First-principles data

According to r²SCAN+rVV10, hafnium oxide (11-1) (P21/c) deposited on Ca4Bi2O(001) (I4/mmm) has a work of separation of 0.752 J/m², a shortest distance across of 2.29 Å and an interface dipole of -0.481 eV.

According to r2SCAN meta-GGA, Ca2Zn4AlGe3 (P-4m2) has a field gradient Vzz (Ca) of 1.16 ×10²¹ V/m², a field gradient's asymmetry (Ca) of 0.63, a quadrupole coupling size (Ca) of 1.14 MHz, a highest NQR line (Ca) of 0.235 MHz, a field gradient Vzz (Al) of -3.20 ×10²¹ V/m² and a field gradient's asymmetry (Al) of 0.00.

Experimentally, CH6BF4N3 (R3m) at ambient pressure has a volume of 9.73 Å³/atom (diffraction). At the r²SCAN+D3(BJ) level, CH6BF4N3 (R3m) (at 1 GPa) shows a volume of 8 Å³ per atom.

At the r2SCAN meta-GGA level, Ag1 Gd5 S8 (I-4) shows a hole mass (in the ab plane) of 0.93 m_e and a hole mass (along c) of 12 m_e.